At the a hybrid's calculation of manganese's light (HSE06 ΔSCF on r2SCAN+U's structure, scaled to measurement) level, monoclinic ZnSbO2Cl in P2_1/m shows a Mn²⁺ photoluminescence (PL) energy of 1.851 eV. According to a hybrid's calculation of manganese's light (HSE06 ΔSCF on r2SCAN+U's structure, scaled to measurement), rhombohedral Cu3Mg2SbO6 in R-3c has a Mn²⁺ photoluminescence (PL) energy of 1.57 eV.